Simulation summary

In3 Ni1 Rh2 Sc3 [No. 189] by r²SCAN → interband ε2 (0.5 eV) 74, interband ε2 (0.75 eV) 43, interband ε2 (1 eV) 26, interband ε2 (1.25 eV) 20, interband ε2 (1.5 eV) 21, interband ε2 (2 eV) 21
Fr1 Rb2 Ta1 Te4 [No. 112], P222 order with 33% unlike pairs by optPBE-vdW → calculated band gap 1.4 eV
Ba1 Ca1 F6 V1 [No. 163] by r2SCAN+U → nearest neighbours (V–F) 2.09 Å, nearest neighbours (Ca–F) 2.25 Å, nearest neighbours (Ba–F) 2.62 Å
C28H24HgN2O2S2 [P-1] by r2SCAN+rVV10 → quadrupole coupling size (O) 8.70 MHz, highest NQR line (O) 2.53 MHz, field gradient Vzz (S) -22.1 ×10²¹ V/m², field gradient's asymmetry (S) 0.58, quadrupole coupling size (S) 37.0 MHz, highest NQR line (S) 19.5 MHz
Cd1 K2 Tl3 [No. 8] by r²SCAN → unscreened plasma energy of free electrons 2.40 eV, least unscreened plasma energy over polarisations 1.85 eV, lowest plasmon 8.50 eV, sunlight absorbed by an opaque piece 48 %, daylight through a 10 nm film 25 %, width of hyperbolic range 0.00 eV
Ca4AgAuN2 [Amm2] by r²SCAN → electrons per atom (filled shells, Ag 4d) 9.9, band centre from the Fermi level (filled shells, Ag 4d) -4.84 eV, electrons per atom (filled shells, Au 5d) 9.9, band centre from the Fermi level (filled shells, Au 5d) -4.31 eV, electrons per atom (filled shells, N 2p) 4.8, band centre from the Fermi level (filled shells, N 2p) -1.50 eV
TlBa2MnCl8 [P-1] by r2SCAN+U+rVV10 shifted to the HSE06 gap → refractive index at 589 nm (at 43° from a) 1.87, refractive index at 589 nm (at 47° from a) 2.12, refractive index at 589 nm (at 44° from c) 2.16
Os9 W3 Zr4 [No. 221] by r²SCAN → net magnetic moment 0.0 μB per atom
Ce2 K3 Se6 Y1 [No. 12] by r2SCAN+rVV10 → net magnetic moment 0.0 μB per atom
Al [Im-3m] by r²SCAN → plasma frequency 13.53 eV, rms Fermi velocity 17.1 ×10⁵ m/s, resistivity times mean free path 4.67 ×10⁻¹⁶ Ω m² [experiment: Al (Fm-3m): plasma energy 15 eV, product of resistivity and mean free path 7.6 10⁻¹⁶ Ω m² (single crystal, by Fuchs' model, residual resistivity against thickness)]
Ir2TaSi [Cmcm] by r²SCAN → plasma frequency 3.73 eV, rms Fermi velocity 4.73 ×10⁵ m/s, resistivity times mean free path 18.6 ×10⁻¹⁶ Ω m², lowest plasma frequency 2.87 eV, highest plasma frequency 4.85 eV, resistivity times mean free path along best axis 12.5 ×10⁻¹⁶ Ω m²
C12H16NiS8 [No. 1] by HSE → calculated band gap 0.3 eV
Cd2 Mg1 Np1 O6 [No. 14] by r²SCAN → magnetisation 0.095 T
Mg2 Pt1 Si1 Sr1 [No. 107] by r²SCAN → interband ε2 (0.5 eV) 17, interband ε2 (0.75 eV) 13, interband ε2 (1 eV) 14, interband ε2 (1.25 eV) 17, interband ε2 (1.5 eV) 21, interband ε2 (2 eV) 18
Ge1 O4 Ti1 [No. 88] by HSE → median energy of the optical transitions 7.947 eV
F6 Li1 Pb1 Rb1 [No. 149] by HSE → density 4.245 g/cm³, mean distance to the nearest neighbour 2.156 Å, lattice constant a 5.515 Å, lattice constant c 6.142 Å, mean distance from the Pb site to its 6 nearest neighbours 2.070 Å
Hf3 O8 Zr1 [No. 1], holes by HSE06+SOC → highest power factor over relaxation time (300 K) 13 ×10¹⁰ W/(m K² s), highest power factor over relaxation time (600 K) 34 ×10¹⁰ W/(m K² s), highest power factor over relaxation time (900 K) 47 ×10¹⁰ W/(m K² s)
hafnia [No. 29], defect pair of Sc substituting for Hf and Al substituting for Hf by r²SCAN → binding energy (positive if they attract) (Al_Hf(-1) + Sc_Hf(-1) → Al_Hf–Sc_Hf(-2)) -0.09 eV
Hf2 Rh4 Si4 Zr1 [No. 71] by r²SCAN → mean interband ε2 from 800 to 2500 nm 23
La5Ru2Au [Fmmm], Co substituting for Ru, 1 in 8 by HSE → density of states within about 0.4 eV of the Fermi level 0.767 states/eV per atom
aluminium arsenate [No. 82] by r²SCAN → electronic permittivity by r2SCAN 2.30
LaCd(110)/CuCl(110) interface by r2SCAN+rVV10 (remark: this method failed a lab check: work of separation) → work of separation 1.68 J/m²
LaNiO2 [P4/mmm] by vdW-DF3-opt2 → bulk modulus 158 GPa
SnSi4C5 [Imm2] by LDA → hole mass (harmonic mean over directions) 0.589 m_e